Simulation summary

Task: estimate the DFT-HSE06 result for Ag2W2O7 (silver pyrotungstate) (P-1).
Answer: theoretical bandgap 2.86 eV

Task: estimate the r2SCAN+SOC result for a neutral palladium-on-hafnium antisite (PdHf) (next to 6 Hf, 4 Pd and 5 Si) in hafnium palladium nickel silicide (Hf3PdNiSi3) (Amm2) (48-atom host supercell).
Answer: electronic DOS in a window of about ±0.4 eV centered on the Fermi energy 0.411 states/eV per atom

Q: What does r2SCAN+U give for LiMn3(HSeO3)6(SeO3)2 (R-3)?
A: The u_rms,∥c(Li, 298 K) is 0.153 Å, the rms thermal displacement of Li atoms normal to the c axis at 298 K is 0.138 Å, the u_rms,∥c(Mn, 298 K) is 0.098 Å, the rms thermal displacement of Mn atoms normal to the c axis at 298 K is 0.089 Å, the u_rms,∥c(H, 298 K) is 0.175 Å and the rms thermal displacement of H atoms normal to the c axis at 298 K is 0.159 Å.

Q: What does HSE06 with spin–orbit coupling give for electron transport in half-Heusler LiAlGe?
A: The maximum S²σ/τ at room temperature is 7.5 ×10¹⁰ W/(m K² s), the maximum S²σ/τ at 600 K is 20 ×10¹⁰ W/(m K² s) and the maximum S²σ/τ at 900 K is 37 ×10¹⁰ W/(m K² s).

Task: estimate the DFT-HSE06 result for p-type conduction in neodymium iridium silicide (NdIrSi3) (I4mm).
Answer: Seebeck coefficient at 600 K and a carrier concentration of 1e+18 cm⁻³ 7 μV K⁻¹, Seebeck coefficient at 600 K and a carrier concentration of 1e+19 cm⁻³ 7 μV K⁻¹, Seebeck coefficient at 600 K and a carrier concentration of 1e+20 cm⁻³ 7 μV K⁻¹ and Seebeck coefficient at 600 K and a carrier concentration of 1e+21 cm⁻³ 6 μV K⁻¹

Task: estimate the r2SCAN with spin–orbit coupling result for Sc2Ti2O5S2 (I4/mmm).
Answer: spin splitting ΔEVB 0.00 meV, VB spin-splitting coefficient α 0.00 eV Å, conduction-electron spin splitting 0.00 meV and spin-splitting parameter α of the conduction band 0.00 eV Å

Task: estimate the DFT-r2SCAN result for Rb3Na2CuF9 (P-3m1).
Answer: Rb 4p PDOS per atom integrated over occupied states 6.0, normalized first moment of the occupied Rb 4p projected density of states about EF -6.95 eV, Cu 3d PDOS per atom integrated over occupied states 8.6, normalized first moment of the occupied Cu 3d projected density of states about EF -3.25 eV, F 2p PDOS per atom integrated over occupied states 5.7 and normalized first moment of the occupied F 2p projected density of states about EF -1.41 eV

Task: estimate the DFT-r2SCAN result for the (0001) facet of calcium iridium silicide (CaIr3Si7) (R-3c) (terminated by Ca over 3 Si and, on the other side, terminated by 3 Si over Ir3Si).
Answer: avg. surface energy γs 1.69 J/m2 and average isotropic surface stress (positive = tensile) 1.0 N/m

Task: estimate the the study of a defect (r2SCAN, against HSE06's band edges) result for the chlorine interstitial (Cl_i) in ordered In0.5Ga1.5O3 (P-1).
Answer: defect formation energy E_f (EF at midgap, most favorable chemical potentials) 4.10 eV and interstitial formation energy at mid-gap (elemental reference) 2.90 eV

Task: estimate the r2SCAN with HSE06 band edges result for Sc vacancy in Sc4C3 (I-43d).
Answer: zero-phonon line (ZPL) for hole capture at q = +2 0.68 eV, Franck–Condon relaxation energy on hole trapping by the +2 charge state 0.18 eV, emission maximum assuming radiative hole capture by a center of charge +2 0.50 eV and luminescence band width at room temperature for capture of a hole by the defect with charge +2 0.23 eV

Q: What does DFT-HSE06 give for CuPbSb (P213)?
A: The E_f is 0.11 eV per atom.

Task: estimate the DFT-r2SCAN result for lithium europium oxide (LiEu3O4) (Pnma).
Answer: absorptive part of the interband relative permittivity at 3 eV 1.3 and absorptive part of the interband relative permittivity at 5 eV 1.9

Task: estimate the DFT-HSE06 result for barium scandium lead oxide (Ba3ScPb2O9) (P-3m1).
Answer: electronic DOS in a window of about ±0.4 eV centered on the Fermi energy 0.506 states/eV per atom

Task: estimate the DFT-PBE result for TiMn2 Laves phase.
Answer: E_f -0.26 eV per atom
As measured, it has a formation enthalpy of -87 kJ/mol (at 298 K, by drop calorimetry).

Task: estimate the r2SCAN with HSE06 band edges result for a zinc-on-tungsten antisite (ZnW) in double perovskite strontium zinc tungstate (P2_1/c) (remark: further charges may be stable; The perfect crystal gains by a distortion that a defect or a carrier set off in another calculation, so it is probably unstable at 0 K, and these numbers are for the undistorted form).
Answer: transition level ε(-1/-2) measured from the VBM 1.54 eV and transition level ε(-1/-2) measured down from the CBM 3.04 eV

Task: estimate the DFT-r2SCAN result for strontium lanthanum copper oxide (SrLa2Cu2O7) (I4/mmm).
Answer: E_f -2.39 eV per atom